Within r²SCAN, orthorhombic Ga4AlInN6 [No. 65] ([001] axis strained uniaxially by +0.8%) is found to have an atomic volume of 9.9 Å^3/atom. Within r²SCAN, Cs2AuBrF8 [Immm] is found to have an atomic volume of 19.1 Å^3/atom. Within r²SCAN, tetragonal Fe2CoRh [No. 123] is found to have an atomic volume of 12.4 Å^3/atom. tetragonal ordered In0.75Ga0.25Sb [No. 121] was studied in MACE-MPA-0 (machine-learned potential), where its atomic volume equals 34.4 Å^3/atom. Within r²SCAN, orthorhombic LaSc2Si4 [No. 71] is found to have an atomic volume of 19.6 Å^3/atom. Within LDA, cubic Au7Cu [No. 225] is found to have an atomic volume of 16.1 Å^3/atom. Within r²SCAN, Ac2Mn2S5 [C2/m] is found to have an atomic volume of 23.4 Å^3/atom. orthorhombic Zn3MoN4 [No. 31] was studied in r²SCAN, where its atomic volume equals 12.1 Å^3/atom. When it is measured, the volume is 12.33 Å³/atom (295 K, diffraction). Li9BiSb2 [Immm] (-1.5% biaxial strain in the (001) plane) was studied in PBEsol, where its atomic volume equals 17.0 Å^3/atom. Within r2SCAN+rVV10, tetragonal ScMnInBi3 [No. 129] is found to have an atomic volume of 24.8 Å^3/atom. Within r²SCAN, orthorhombic ordered BeSe0.5S0.5 [No. 33] is found to have an atomic volume of 15.8 Å^3/atom. cubic Ni2VGa [No. 225] was studied in vdW-DF3-opt2, where its atomic volume equals 11.9 Å^3/atom. Experimentally, it has a volume of 12.23 Å³/atom (diffraction).